Calculated properties

Task: estimate the r2SCAN+U+rVV10 result for WSeF2 (C2/c).
Answer: theoretical density 7.11 g/cm3 and ΔE vs. competing phases 68 meV atom⁻¹

Task: estimate the r2SCAN+rVV10 result for SnSr2GeTe5 (Cmc2_1).
Answer: Te 5p partial density of states at the Fermi level per eV per Te atom 0.13

Q: What does r2SCAN+rVV10 give for PrNaTe2 (I4/mcm)?
A: The atomic volume is 29.3 Å³/atom.
Measurements on PrNaTe2 (Fd-3m) find a volume of 33.19 Å³/atom (diffraction).

Q: What does r²SCAN give for Zn6Au4Sr (P-6m2)?
A: The R(450 nm) is 77 %, the R(550 nm) is 80 %, the R(633 nm) is 81 % and the R(650 nm) is 81 %.

Q: What does SCAN+rVV10 give for PbCu8 (I4/mmm) (remark: doubtful: it includes the strain energy of another functional's geometry)?
A: The enthalpy of formation is 0.13 eV atom⁻¹.

Q: What does r²SCAN give for GaZn3Pt4Ca2 (P-4m2)?
A: The compression modulus is 110 GPa.

Task: estimate the HSE06 result for TaZrBa2S6 (P2_1/c).
Answer: calculated band gap in the presence of spin-orbit coupling 0.00 eV

Q: What does r²SCAN give for cubic double perovskite TaScBa2O6?
A: The Ba RMS displacement per axis at 298 K is 0.076 Å, the Sc RMS displacement per axis at 298 K is 0.061 Å, the Ta RMS displacement per axis at 298 K is 0.052 Å and the O RMS displacement per axis at 298 K is 0.084 Å.

Q: What does HSE06+D3 give for InSeCl7 (P1) (under 1 GPa pressure)?
A: The distance from In to its farthest first-shell neighbor is 2.390 Å and the relative change in volume ΔV/V_0 is -8.979 %.

Task: estimate the LDA result for zinc replacing tin (Zn_Sn) in cubic SnNb3 (1-in-8 replacement) (remark: doubtful: the average over energy may be far from the value at the Fermi level itself, and can even change the other way).
Answer: DOS near E_F (about ±0.4 eV) 1.224 states/eV per atom

Q: What does HSE06 give for Pt2CsS3 (R-3m)?
A: The calculated lowest direct bandgap is 2.21 eV and the calculated band gap in the presence of spin-orbit coupling is 2.09 eV.

Task: estimate the r²SCAN result for La2PdPt4Ga3 (P-4m2).
Answer: avg. Bader vol. (La) 20.7 Å3, avg. Bader vol. (Pd) 18.8 Å3, avg. Bader vol. (Pt) 23.0 Å3 and avg. Bader vol. (Ga) 14.0 Å3